First-principles data

* KSrSb (potassium strontium antimonide) (Pnma): r2SCANh energy of formation -1.0 eV/atom
* Si2N2O (Cmc21), neutral Si vacancy, 30-atom cell: r2SCAN+D3(BJ) net spin moment of the cell 4 μB, largest spin moment on one atom 0.613 μB
* CsCuO₂ (cesium copper oxide) (Cmcm): PBE calculated least direct gap 1.22 eV
* Cs₂GeTe₃ (C2/m): r2SCAN+rVV10 bulk modulus 11 GPa
* GeSe₃Ti (Pnma): r2SCAN+D4 density 4.94 g/cm³, energy above competing phases 4 meV/atom
* NaZn₃GaO₅ (sodium zinc gallium oxide) (P1), gap: HSE06, wavelength: 589, thickness: 500: r2SCAN with independent particles and HSE06's gap, where absorption reaches 1 per μm photon energy at which absorption reaches 1 per μm 3.15 eV
* MnNiGa3 (P3m1), transition: Curie: PBE linear response Curie-Weiss temperature by linear response 653 K
* BaPd₂Al₂ intermetallic (I4/mmm): phonons alone in PBEsol, at 300 K mean free path of electrons at 300 K 8.5 nm
* LaIn3 (Pm-3m): PBEsol energy of formation -0.5 eV/atom; vs lab value: formation enthalpy -49.94 kcal/mol (AuCu3 type, 298 K, DTA)
* Ge₂NiO₇Sr₂ (P2₁2₁2): PBE+U lattice constant a 8.172 Å, lattice constant b 8.402 Å, lattice constant c 5.362 Å
* BrF3 (Cmc21): HSE06 with spin-orbit coupling share of the conduction edge's spins on one axis in HSE06 92 %, spin splitting at the conduction edge in HSE06 37 meV, band gap with spin-orbit coupling in HSE06 4.03 eV, share of the valence edge's spins on one axis in HSE06 100 %, spin splitting at the valence edge in HSE06 2 meV, Rashba coefficient of the conduction edge in HSE06 0.32 eV Å
* Na3Pt2B (P4/mbm): r2SCAN volume 26 Å³/atom
* LiNi₃NbO₆ (lithium nickel niobium oxide) (C2), element: Li: r2SCAN+U energy above rivals once emptied of Li 109 meV per atom
* double perovskite Ba2FeMoO6 (Fm-3m), at 6 GPa: LAK calculated band gap 0.0 eV
* AlN: AlN with 1 C, 1 Sc and 3 H added, and 1 Al removed, structure 2a212d: r2SCAN energy from the start -0.63 eV
* RuIrGeSi (P4mm): PBEsol elastic constant C13 192.0 GPa, elastic constant C33 318.8 GPa, elastic constant C44 34.58 GPa, Poisson's ratio (Hill average) 0.382, longitudinal speed of sound in a polycrystal 5.144 km/s, transverse speed of sound in a polycrystal 2.250 km/s
* Ba₃CuZnSb₃ (barium copper zinc antimonide) (Amm2): r2SCAN energy of formation -0.9 eV/atom
* Eu2Ir2GaSn3 (Cm): LDA density 11.06 g/cm³, states at Fermi level 0.99 per eV per atom
* β-Sn (I41/amd), +3% biaxial strain in the (001) plane: r2SCAN volume 29 Å³/atom; vs lab value: unstrained Sn (I41/amd): volume 27.06 Å³/atom (298 K, diffraction)
* rhombohedral IKO₃ (R3m): HSE06 calculated band gap 3.6 eV; vs lab value: IKO3 (P1): optical gap 4.02 eV (single crystal, 298 K, optical absorption edge)
* ErMgGa3 (Cmcm): a learned potential, quasi-harmonic to first order, on a structure that the potential relaxed and DFT didn't mean linear thermal expansion at 300 K by a learned potential 14.7 10⁻⁶/K, mean linear thermal expansion from 300 to 1000 K by a learned potential 15.1 10⁻⁶/K, mean Grüneisen parameter at 300 K by a learned potential 1.42, thermal pressure coefficient at 300 K by a learned potential 2.76 MPa/K, thermal expansion along a at 300 K by a learned potential 13.5 10⁻⁶/K, thermal expansion along b at 300 K by a learned potential 12.9 10⁻⁶/K
* wolframite-type GaNbO₄: mBJ calculated excess of the least direct gap over the band gap in mBJ 0.05 eV
* ordered Sn₀.₁₂₅Si₀.₈₇₅ (I4̄2m), lattice parameters set to GeSi₇ values: GLLB-SC calculated smallest direct gap 0.838 eV
* BaBeAs₂ (barium beryllium arsenide) (P2₁/m): PBE density 5.28 g/cm³, energy above competing phases -5 meV/atom, cohesive energy 3.56 eV/atom, states at Fermi level 0.01 per eV per atom